{"formula": "orthorhombic P3N3Cl3F3", "sg": "Cmc21", "xc": "r2SCAN+rVV10 shifted to the HSE06 gap", "refractive index at long wavelengths": 1.64, "electronic permittivity": 2.70, "refractive index at 589 nm": 1.66, "birefringence at long wavelengths": 0.031, "birefringence at 589 nm": 0.033, "Abbe number": 56}
{"formula": "triclinic Pb(H2SO4)(HSO4)2", "sg": "P-1", "xc": "r2SCAN+rVV10", "energy above hull [meV/atom]": 5, "cohesive energy [eV/atom]": 4.14, "density [g/cm³]": 3.51, "formation energy with spin-orbit coupling [eV/atom]": -1.331}
{"formula": "(010) orthorhombic ZrTi2Ge surface", "sg": "Cmcm", "xc": "RPBE", "adsorption energy of H by RPBE [eV]": -0.41, "adsorption energy of N by RPBE [eV]": -0.67, "adsorption energy of H less that of N by RPBE [eV]": 0.256}
{"formula": "triclinic CrVO3", "sg": "P1", "xc": "HSE06", "sizes of the largest moments within atomic spheres (Cr) [μB]": 2.45, "sizes of the largest moments within atomic spheres (V) [μB]": 1.50}
{"formula": "LiI (100) (Fm-3m) covered by Sr3SiO5 (101) (P4/ncc)", "xc": "r2SCAN+rVV10", "work of separation [J/m²]": 0.798, "shortest distance across [Å]": 1.73, "interface dipole [eV]": -0.270}
{"formula": "La2Mg4PtCu", "sg": "Amm2", "xc": "r2SCAN", "states at Fermi level with spin-orbit coupling [per eV per atom]": 0.50, "cohesive energy with spin-orbit coupling [eV/atom]": 3.40}
{"formula": "wakefieldite (YVO4)", "case": "geometry optimized with r2SCAN", "xc": "mBJ", "calculated band gap [eV]": 3.74, "experiment": "optical gap 3.78 eV (at an unstated temperature, by optical absorption, on a single crystal)"}
{"formula": "monoclinic CaFeAs2O7", "sg": "P21/c", "xc": "HSE06", "calculated band gap [eV]": 2.73}
{"formula": "hexagonal Ca2La3Sb3", "sg": "P63/mcm", "xc": "r2SCAN+rVV10", "bulk modulus [GPa]": 51}
{"formula": "orthorhombic VFe4Ga3", "sg": "Fmmm", "xc": "r2SCAN", "states at the Fermi level per eV per atom of its element (V 3d)": 0.42, "states at the Fermi level per eV per atom of its element (Fe 3d)": 0.54, "states at the Fermi level per eV per atom of its element (Ga 4s)": 0.013, "states at the Fermi level per eV per atom of its element (Ga 4p)": 0.11}
{"formula": "triclinic C9H12Cl2CuN4", "sg": "P-1", "xc": "r2SCAN+rVV10", "net magnetic moment [μB/atom]": 0.04}
{"formula": "monoclinic Eu3Ga4Ge6", "sg": "C2/m", "xc": "r2SCAN", "magnetisation [T]": 0.86, "spin polarisation at Fermi level [%]": 49}
{"formula": "tetragonal KBaNpS4", "sg": "I4mm", "xc": "r2SCAN+rVV10 shifted to the HSE06 gap", "calculated onset above band gap [eV]": 0.04, "onset of direct absorption at 10 per μm [eV]": 1.71, "direct absorption at 589 nm [per μm]": 18, "efficiency of an ideal solar cell 0.5 μm thick by direct absorption [%]": 30.5}
{"formula": "orthorhombic Zr4SiC2", "sg": "Cmcm", "xc": "r2SCAN+rVV10", "density [g/cm³]": 6.15, "energy above competing phases [meV/atom]": 59, "cohesive energy [eV/atom]": 7.22, "states at Fermi level [per eV per atom]": 0.44}
{"formula": "monoclinic BaCo(PO4)2", "sg": "C2/m", "xc": "r2SCAN+U", "energy above hull [meV/atom]": 79, "density [g/cm³]": 4.21}
{"formula": "orthorhombic Hf3TiC4", "sg": "Pmmm", "xc": "r2SCAN", "elastic Debye temperature [K]": 601.1}